| crystal | symmetry | functional | r2SCAN band gap before spin-orbit correction [eV] | lab value |
|---|---|---|---|---|
| vacancy-ordered double perovskite Cs2PtI6 | - | DFT-r2SCAN | 0.59 | band gap = 1.3 eV (powder, experimental gap) |
| gallium aluminum selenide (GaAlSe3) | Cc | DFT-r2SCAN | 2.00 | - |
| InSbO4 | I41md | DFT-r2SCAN | 1.15 | - |
| ordered Mg0.5Zn0.5Te | Pmc2_1 | DFT-r2SCAN | 2.21 | - |
| potassium thorium oxide (K4ThO4) | C2/m | DFT-r2SCAN | 1.71 | - |
| copper cadmium oxide (Cu2CdO4) | I4_1/amd | DFT-r2SCAN | 0.80 | - |
| cesium tin phosphide (Cs2SnP2) | Ibam | DFT-r2SCAN | 1.61 | - |
| Ra2PoSe2 | I4/mmm | DFT-r2SCAN | 1.36 | - |